Simulation summary

According to DFT-LDA, rock-salt NaF [Fm-3m] has a calculated E_g^dir of 6.718 eV. When it is measured, the band gap is 11.6 eV (NaCl structure).
At the GW (G₀W₀@PBE) level, Li3Sb [Fm-3m] shows a calculated E_g^dir of 3.220 eV. In experiments on Li3Sb (Fm-3m), the smallest direct gap is 3.1 eV (film, optical).
According to DFT (PBEsol), 3R-CuAlO2 (at a pressure of 16 GPa) has a calculated E_g^dir of 2.544 eV.
According to HSE06@PBE, BeZnSeTe [R3m] (under uniaxial strain of +2% in the [0001] direction) has a calculated E_g^dir of 2.262 eV.
According to HSE06 hybrid DFT, SnSeO5 [Pnma] (on the lattice of SnSO5) has a calculated E_g^dir of 1.630 eV.
According to DFT (PBE), calcite CaCO3 [R-3c] has a calculated E_g^dir of 5.155 eV.
At the r2SCAN meta-GGA level, anatase HfO2 [I41/amd] shows a calculated E_g^dir of 5.301 eV. When HfO2 (phase not stated) is measured, the smallest direct gap is 5.9 eV.
At the DFT (PBE) level, In2AlN3 [P-3m1] (+3% shear, axes [0001] and [11-20]) shows a calculated E_g^dir of 1.226 eV.
At the DFT (PBE) level, wurtzite CdSe [P63mc] (at 1 GPa) shows a calculated E_g^dir of 0.564 eV. In experiments on CdSe (P63mc) at ambient pressure, the band gap is 1.7 eV (bulk).
At the revTPSS level, O3-LiCoO2 (at a pressure of 6 GPa) shows a calculated E_g^dir of 1.429 eV.
At the HSE06 hybrid DFT level, ReSTe [F-43m] (+4.5% shear strain between [001] and [110]) (remark: doubtful: the step to a band edge, which was taken from another method's bands, may not hold here) shows a calculated E_g^dir of 0.806 eV.
At the GFN1-xTB (tight binding) level, BN [P-6m2] (+1.5% biaxial strain in the (0001) plane) shows a calculated E_g^dir of 3.855 eV. Measurements on BN (hexagonal (layered), P63/mmc) find a smallest direct gap of 6.42 eV (film, 300 K, photocurrent excitation spectroscopy).
According to HSE06@PBE, B3 BeSe (under uniaxial strain of +1.5% in the [111] direction) has a calculated E_g^dir of 5.265 eV. Experiment gives unstrained BeSe (zincblende, F-43m) a smallest direct gap of 5.5 eV (direct gap at zone centre).
At the LAK level, zinc-blende GaAs ((001) biaxial strain, ε = +1.5%) shows a calculated E_g^dir of 0.762 eV. Experimentally, unstrained GaAs (F-43m) has a band gap of 1.43 eV (bulk).
According to HSE06@PBE, GaAlO3 [R3m] has a calculated E_g^dir of 3.637 eV. Experimentally, GaAlO3 (alloy, R-3c) has a band gap of 6.45 eV (film, XPS energy-loss onset).
According to PBE0@PBE, fluorite-type SrBr2 has a calculated E_g^dir of 6.403 eV.